| compound | space group | system | lab value | theory | remark | result |
|---|---|---|---|---|---|---|
| cubic TaV | #221 | - | - | PET-OMAD-S (machine-learned potential) | - | mean linear thermal expansion coefficient at 300 K 8.547 10⁻⁶/K; mean Grüneisen parameter at 300 K 1.685; heat capacity at constant pressure at 300 K 48.32 J/(mol K); entropy at 298.15 K 73.62 J/(mol K) |
| NaCl-type YS | - | - | - | GGA-PBEsol | - | mean linear thermal expansion coefficient at 300 K 10.81 10⁻⁶/K; mean Grüneisen parameter at 300 K 1.790; heat capacity at constant pressure at 300 K 47.00 J/(mol K); entropy at 298.15 K 59.78 J/(mol K) |
| zinc-blende GaAs | F-43m | - | linear thermal expansion coefficient 5.75 10⁻⁶/K (zincblende, 300 K), Grüneisen parameter 0.72 (298 K), heat capacity 46.2 J/(mol K) (298.15 K, evaluated compilation), standard entropy 64.2 J/(mol K) (298 K) | GGA-PBEsol | - | mean linear thermal expansion coefficient at 300 K 6.126 10⁻⁶/K; mean Grüneisen parameter at 300 K 0.751; heat capacity at constant pressure at 300 K 46.70 J/(mol K); entropy at 298.15 K 66.00 J/(mol K) |
| CdS | Cmc21 | - | CdS (P63mc): heat capacity 47.6 J/(mol K) (300 K), standard entropy 17 cal/(mol K) (298.16 K); CdS (hexagonal, P63mc): linear thermal expansion coefficient 4 10⁻⁶/K (300 K); CdS (wurtzite, P63mc): Grüneisen parameter -0.8 (low-temperature limit, from thermal expansion) | GGA-PBEsol | - | mean linear thermal expansion coefficient at 300 K 2.980 10⁻⁶/K; mean Grüneisen parameter at 300 K 0.356; heat capacity at constant pressure at 300 K 46.32 J/(mol K); entropy at 298.15 K 73.04 J/(mol K) |
| rock-salt ScAs | #225 | - | - | GGA-PBEsol | - | mean linear thermal expansion coefficient at 300 K 10.37 10⁻⁶/K; mean Grüneisen parameter at 300 K 1.487; heat capacity at constant pressure at 300 K 47.22 J/(mol K); entropy at 298.15 K 59.36 J/(mol K) |
| B1 KH | - | - | linear thermal expansion coefficient 31.9 10⁻⁶/K (295 to 543 K, in situ synchrotron powder XRD), heat capacity 37.91 J/(mol K) | PET-OMAD-S (machine-learned potential) | doubtful | mean linear thermal expansion coefficient at 300 K 46.15 10⁻⁶/K; mean Grüneisen parameter at 300 K 1.413; heat capacity at constant pressure at 300 K 39.66 J/(mol K); entropy at 298.15 K 52.58 J/(mol K) |
| tetragonal RbKCl$_2$ | #123 | - | - | GGA-PBEsol | - | mean linear thermal expansion coefficient at 300 K 38.31 10⁻⁶/K; mean Grüneisen parameter at 300 K 1.639; heat capacity at constant pressure at 300 K 103.16 J/(mol K); entropy at 298.15 K 180.12 J/(mol K) |
| zinc-blende ZnSe | F-43m | at 1 GPa | ZnSe (F-43m) at ambient pressure: standard entropy 16.8 cal/(mol K) (298 K); ZnSe (sphalerite, F-43m) at ambient pressure: linear thermal expansion coefficient 7.2 10⁻⁶/K, heat capacity 49 J/(mol K); ZnSe (zincblende, F-43m) at ambient pressure: Grüneisen parameter 0 (low-temperature limit, from thermal expansion) | GGA-PBE | - | mean linear thermal expansion coefficient at 300 K 7.622 10⁻⁶/K; mean Grüneisen parameter at 300 K 0.827; heat capacity at constant pressure at 300 K 47.72 J/(mol K); entropy at 298.15 K 73.72 J/(mol K) |
| BeTe | F-43m | - | linear thermal expansion coefficient 7.66 10⁻⁶/K (300 K, handbook value) | PET-OMAD-S (machine-learned potential) | - | mean linear thermal expansion coefficient at 300 K 6.991 10⁻⁶/K; mean Grüneisen parameter at 300 K 0.795; heat capacity at constant pressure at 300 K 41.26 J/(mol K); entropy at 298.15 K 53.14 J/(mol K) |
| tetragonal HfTiC$_2$ | #123 | - | - | PET-OMAD-S (machine-learned potential) | - | mean linear thermal expansion coefficient at 300 K 6.796 10⁻⁶/K; mean Grüneisen parameter at 300 K 1.833; heat capacity at constant pressure at 300 K 75.20 J/(mol K); entropy at 298.15 K 69.56 J/(mol K) |
| Sc3PtAu2 | P-3m1 | - | - | PET-OMAD-S (machine-learned potential) | - | mean linear thermal expansion coefficient at 300 K 14.63 10⁻⁶/K; mean Grüneisen parameter at 300 K 2.414; heat capacity at constant pressure at 300 K 148.32 J/(mol K); entropy at 298.15 K 268.02 J/(mol K) |
| tetragonal Rb$_2$BrCl | #123 | - | - | GGA-PBEsol | - | mean linear thermal expansion coefficient at 300 K 39.80 10⁻⁶/K; mean Grüneisen parameter at 300 K 1.666; heat capacity at constant pressure at 300 K 104.36 J/(mol K); entropy at 298.15 K 205.24 J/(mol K) |
| Ta3NbRu4Sb4 | P-43m | - | - | GGA-PBEsol | - | mean linear thermal expansion coefficient at 300 K 5.706 10⁻⁶/K; mean Grüneisen parameter at 300 K 1.621; heat capacity at constant pressure at 300 K 283.3 J/(mol K); entropy at 298.15 K 380.4 J/(mol K); birefringence (extraordinary less ordinary index) 0.000 |
| cubic Zr$_3$ScRu$_4$ | #229 | - | - | PET-OMAD-S (machine-learned potential) | - | mean linear thermal expansion coefficient at 300 K 7.533 10⁻⁶/K; mean Grüneisen parameter at 300 K 1.681; heat capacity at constant pressure at 300 K 188.88 J/(mol K); entropy at 298.15 K 243.60 J/(mol K) |
| zinc-blende SiC | - | at a pressure of 4 GPa | SiC (3C, F-43m) at ambient pressure: linear thermal expansion coefficient 4.2 10⁻⁶/K; SiC (phase not stated) at ambient pressure: Grüneisen parameter 0.76 (high-temperature value, thermal expansion); SiC (β (3C), F-43m) at ambient pressure: heat capacity 26.8 J/(mol K) (single crystal); SiC (β, cubic, F-43m) at ambient pressure: standard entropy 16.6 J/(mol K) | GGA-PBE | - | mean linear thermal expansion coefficient at 300 K 2.239 10⁻⁶/K; mean Grüneisen parameter at 300 K 0.704; heat capacity at constant pressure at 300 K 27.10 J/(mol K); entropy at 298.15 K 16.908 J/(mol K) |
| Pt | - | - | linear thermal expansion coefficient 9 10⁻⁶/K (at STP), Grüneisen parameter 2.54 (fcc, 298 K, from expansion, compressibility and heat capacity), heat capacity 25.9 J/(mol K) (historical 1819 measurement), standard entropy 9.95 cal/(mol K) (Ag type (fcc), 298 K) | GGA-PBEsol | - | mean linear thermal expansion coefficient at 300 K 8.255 10⁻⁶/K; mean Grüneisen parameter at 300 K 2.571; heat capacity at constant pressure at 300 K 25.79 J/(mol K); entropy at 298.15 K 40.86 J/(mol K) |